Within a thermal average over PBEsol's bands (fitted to HSE06's, with spin-orbit coupling), tetragonal Ga2SiTe (P-4m2, No. 115) (carriers: electrons) is found to have a conduction-band conductivity mass m*_σ based on HSE06 band energies of 0.333 m_e.

NiSb(0001) on an AuSn4(010) substrate, coincidence cell 3 was studied in r2SCAN+rVV10, where its smallest cross-interface atomic separation equals 2.49 Å and its ΔΦ (NiSb relative to AuSn4) equals 0.162 eV.

The V_O defect in tetragonal ordered Ba0.75Sr0.25TiO3 (I4mm, No. 107) (Wyckoff position 8c at (0.25, 0.25, 0.48), growth conditions giving the defect its lowest formation energy) was studied in r2SCAN with HSE06 band edges (remark: further charges may be stable; By its imaginary polar vibration the perfect crystal would distort at 0 K, and these numbers are for the undistorted form), where its E_form at the VBM (q = +2) equals -6.12 eV and its E_form at the VBM (q = +1) equals -2.86 eV.

The Ti_Al defect in monoclinic Al2Si2O7 (C2/c, No. 15) was studied in r2SCAN with HSE06 band edges, where its E_ZPL (hole capture, initial charge 0) equals 3.67 eV, its Franck–Condon relaxation energy on hole trapping by the 0 charge state equals 1.10 eV, its average vibrational quantum for hole capture by a center of charge 0 equals 97 meV, its Huang–Rhys factor (lower bound) for hole capture in the 0 charge state equals 11.3, its classical nonradiative hole-trapping barrier (defect charge 0 before capture) equals 1.49 eV and its emission peak energy for radiative hole capture in charge state 0 equals 2.57 eV.

L10 PtHg was studied in r2SCAN+D4, where its average volume per atom equals 17 Å3/atom. When it is measured, the volume is 16.88 Å³/atom (diffraction).

trigonal RbMnCrF6 (P312, No. 149) was studied in HSE06, where its calculated minimum direct band gap equals 5.07 eV.

cubic CdSe(110) on top of Dy2O3(110) was studied in r2SCAN+rVV10 with HSE06 band edges (remark: 4f levels left out), where its valence band discontinuity ΔE_v (positive if higher in CdSe) equals 1.10 eV and its conduction band discontinuity ΔE_c (positive if higher in CdSe) equals -3.00 eV.

a film of Zn3Al on a-HfO2 was studied in r2SCAN with HSE06 band edges (remark: a learned potential made the glass; doubtful), where its barrier height Φ_Bp equals 4.188 eV.

Within r2SCAN, monoclinic KLiYF5 (P2_1/c, No. 14) is found to have a ⟨V_Bader⟩(K) of 18.5 Å3, a ⟨V_Bader⟩(Li) of 3.1 Å3, a ⟨V_Bader⟩(Y) of 11.6 Å3 and a ⟨V_Bader⟩(F) of 15.0 Å3.

Within r2SCAN, ReGaGe (I4mm) is found to have a total magnetic moment per atom of 0.0 μB/atom.

The V_Si defect in monoclinic Ca5Si2N6 (C2/m, No. 12) (Wyckoff position 4i (0.33, 0, 0.43)) was studied in r2SCAN with HSE06 band edges, where its number of unpaired spins in charge state +2 equals 0.00, its number of unpaired spins in charge state +1 equals 1, its number of unpaired spins in charge state 0 equals 0.00, its number of unpaired spins in charge state -3 equals 1 and its number of unpaired spins in charge state -4 equals 0.00.

Within r2SCAN, LaNi2 (I41/amd) is found to have an ω_p of 2.94 eV, a Fermi velocity v_F (rms) of 2.77 ×10⁵ m/s, a ρλ of 17.4 ×10⁻¹⁶ Ω m², a minimum plasma frequency of 2.16 eV, a largest intraband plasma frequency of 3.26 eV and an electrical resistivity times electron mean free path (ρ·λ) for transport along the best axis of 14.7 ×10⁻¹⁶ Ω m².

hexagonal Ba2NiAuAs2 (P-6m2, No. 187) was studied in r2SCAN+rVV10, where its bulk elastic modulus equals 65 GPa.

amorphous hafnium aluminum silicon oxide (Hf0.68Al0.19Si0.13O1.905) was studied in r2SCAN (remark: a learned potential made the glass), where its low-frequency dielectric constant equals 14.510.

tetragonal Tl2HgSnS4 (I-42m, No. 121) was studied in r2SCAN, where its r2SCAN E_g w/o SOC equals 1.26 eV.

Within r2SCAN+U, orthorhombic Mg14FeVO16 (Pmmm, No. 47) is found to have a bulk elastic modulus of 169 GPa.

Within r2SCAN, tetragonal FeIn3 (P4_2/mnm, No. 136) is found to have a bulk elastic modulus of 65 GPa.

monoclinic SnTe2S6 (C2/m, No. 12) was studied in r2SCAN+SOC (remark: The undoped crystal's own electrons and holes change the coefficient by 10 μV/K or more up to 10¹⁸ per cm³ at 600 K and up to 10¹⁹ at 900 K, and the second set's often at heavier doping and lower temperature too. Those values hang on the gap, and on giving electrons and holes the same relaxation time. r2SCAN usually makes a gap too narrow. HSE06 gives these bands a gap of 1.13 eV), where its electrical conductivity per relaxation time σ/τ of the undoped material in its most conductive direction at 600 K equals 0.0068 ×10¹⁸ per Ω m s, its electrical conductivity per relaxation time σ/τ of the undoped material in its most conductive direction at 900 K equals 0.17 ×10¹⁸ per Ω m s, its undoped σ/τ along the second-best conducting axis at 600 K equals 0.0050 ×10¹⁸ per Ω m s, its undoped σ/τ along the second-best conducting axis at 900 K equals 0.11 ×10¹⁸ per Ω m s, its σ_3/τ (undoped, 600 K) equals 0.00090 ×10¹⁸ per Ω m s and its σ_3/τ (undoped, 900 K) equals 0.023 ×10¹⁸ per Ω m s.

tetragonal Mn3Ir (P4/mmm, No. 123) was studied in r2SCAN+SOC, where its spin-only saturation magnetization μ₀M_s equals 0.92 T.

Within r2SCAN, cubic ScIr3B (Pm-3m, No. 221) (remark: metallic, and in good metals electrons carry most of the heat) is found to have a Wiedemann–Franz estimate of κ_e at T = 300 K of 26 W m-1 K-1, a K/G of 1.96, a v_l of 5.36 km/s, a shear-wave speed c_s of 2.95 km/s, a Debye velocity of 3.29 km/s, a Debye temp. of 407 K and a κ_min of 1.1 W m-1 K-1.

rhombohedral Ga2CO (R-3m, No. 166) was studied in HSE06 (remark: without LO-TO splitting), where its highest optical phonon frequency at Γ equals 660 1/cm.

tetragonal La14MgBi (P4/mmm, No. 123) was studied in r2SCAN, where its average volume per atom equals 36 Å3/atom.

Within r2SCAN+rVV10, rhombohedral Ca2BiSb (R3m, No. 160) is found to have a V_zz(Bi) of 122 ×10²¹ V/m², a Bi quadrupolar asymmetry parameter η_Q of 0.00, an absolute value of eQV_zz/h at the bismuth nucleus of 1246 MHz, a highest ν_NQR(Bi) of 208 MHz, a V_zz(Sb) of 43.8 ×10²¹ V/m² and a Sb quadrupolar asymmetry parameter η_Q of 0.00.

monoclinic CrTiTe4 (C2/m, No. 12) (scheme: MBD-FI, parts: layers) was studied in HSE06+TS (on r2SCAN+rVV10's structures), where its exfoliation energy from HSE06 with the Tkatchenko–Scheffler correction equals 25.41 meV Å⁻².